crystal; symmetry; system; theory; remark; ω_max(Γ) [cm-1]; experimental value
TiPd7; I4/mmm; (100) plane strained biaxially by -1.2%; r2SCAN; without LO-TO splitting; 229; -
V3AgS6; R-3; -; PBEsol; without LO-TO splitting; 460; -
magnesium metagermanate ilmenite; -; [0001] axis strained by -3%, remaining dimensions unchanged; r2SCAN+D3(BJ); without LO-TO splitting; 751; unstrained MgGeO3 (R-3): highest zone-centre phonon 722 cm⁻¹ (powder, Raman and infrared spectroscopy)
β-mercury(II) sulfide; -; uniaxially strained by +0.5% along [001]; PET-MAD-S 1.6+D3(BJ) (machine-learned potential); without LO-TO splitting; 159; HgS (F-43m): highest zone-centre phonon 177 cm⁻¹ (film, optical spectra)
niobium monotelluride (NbTe); P63/mmc; -; HSE06; without LO-TO splitting; 206; -
Ge2Sn4SiC; Amm2; [100] axis strained by +1.6%, remaining dimensions unchanged; r2SCAN; without LO-TO splitting; 486; -
Sr2AuSbO6; C2/m; -; PBEsol; without LO-TO splitting; 713; -
ordered Hg0.5Zn0.5S0.5Se0.5; R3m; (0001) plane strained biaxially by +1.5%; PBEsol; without LO-TO splitting; 265; -
HfSiCSn; R3m; fixed GeSiCSn cell; r2SCAN; without LO-TO splitting; 734; -
BaSrCd2Zn2N4; Amm2; -; PBEsol; without LO-TO splitting; 705; -
Cs2Mo3O9(SeO3); P63; -; r2SCAN; without LO-TO splitting; 977; -
Na3Tl3GeI8; R-3m; -; r2SCAN+rVV10; without LO-TO splitting; 151; -
L12 Pd3Sn; -; (111) plane strained biaxially by +1.5%; r2SCAN; without LO-TO splitting; 195; -
Sc5SiS5; C2/m; -; PBEsol; without LO-TO splitting; 391; -
RbK2InCl4; P2/m; +1.5% biaxial strain in the (001) plane, other dimensions held; r2SCAN; without LO-TO splitting; 143; -
In2AlN3; P63mc; -; r2SCAN; without LO-TO splitting; 803; -
CdCN2; R-3m; -; r2SCAN; without LO-TO splitting; 2041; -
strontium yttrate (SrY2O4); Cmcm; -; r2SCAN; without LO-TO splitting; 602; -
La2Ag2O5; C2/m; (100) plane strained biaxially by -4.5%; SevenNet-l3i5 (machine-learned potential); without LO-TO splitting; 626; -
CoAsTe; Pmn21; -; PBEsol; without LO-TO splitting; 284; -
boron nitride (BN); P-6m2; uniaxially strained by -3% along [1-100]; rev-vdW-DF2; without LO-TO splitting; 1428; unstrained BN (hexagonal, AA' stacking, P63/mmc): highest zone-centre phonon 1366 cm⁻¹ (Raman spectroscopy)
ScHfZr3; Cm; -; PET-OMat-S (machine-learned potential); without LO-TO splitting; 186; -
Pt5Au; P4/mmm; at 5 GPa; EAM (force field); without LO-TO splitting; 157; -
La2Pt4ZnAg3; C222; (100) plane strained biaxially by +2%; r2SCAN; without LO-TO splitting; 176; -